First-principles data

Nb3WMo3 [Fmm2], -1.5% uniaxial strain along [010] / DFT (PBEsol) / volume 16.1 Å3/atom
ordered Cd0.75Zn0.25Te [P-4m2] / PET-MAD-S 1.6 (machine-learned potential) / volume 33.4 Å3/atom
Mo2RhTa3 [P4/mmm] / DFT (r2SCAN) / volume 16.5 Å3/atom
alpha-tetrafluoromethane, at 4 GPa / SevenNet-0+D3(BJ) (machine-learned potential) / volume 10.9 Å3/atom; vs measured: CF4 (C2/c) at ambient pressure: volume = 13.28 Å³/atom (diffraction)
ordered CdSe0.8Te0.2 [R3m] / vdW-DF3-opt1 / volume 29.7 Å3/atom
Hf2AlSi2 [Immm] / HSEsol / volume 16.4 Å3/atom
GdILi2O6 [R-3] / DFT (r2SCAN) / volume 11.8 Å3/atom
Cl6Cu4FMn [F-43m] / r²SCAN+U / volume 22.3 Å3/atom
ordered BaSe0.5Te0.5 [P4/mmm] / DFT (r2SCAN) / volume 40.5 Å3/atom
InMgNaPbSe4 [Imma] / DFT (r2SCAN) / volume 24.4 Å3/atom
Al4Nb2Y [I4/mmm] / MACE-MPA-0 (machine-learned potential) / volume 18.6 Å3/atom
ordered Si0.5Sn0.5 [P3m1] / DFT-LDA / volume 25.8 Å3/atom
C20H40CuN6O8 [P-1] / r²SCAN+rVV10 / volume 8.1 Å3/atom
Al5As4Sb [I-4m2], +0.5% uniaxial strain along [001] / PET-OMat-S+D3(BJ) (machine-learned potential) / volume 24.0 Å3/atom
Ge4MgSr [P6/mmm] / PET-OMat-S (machine-learned potential) / volume 22.1 Å3/atom
C2NbV [Pmmn], 2:2 superlattice / rMS-RPBEl / volume 10.2 Å3/atom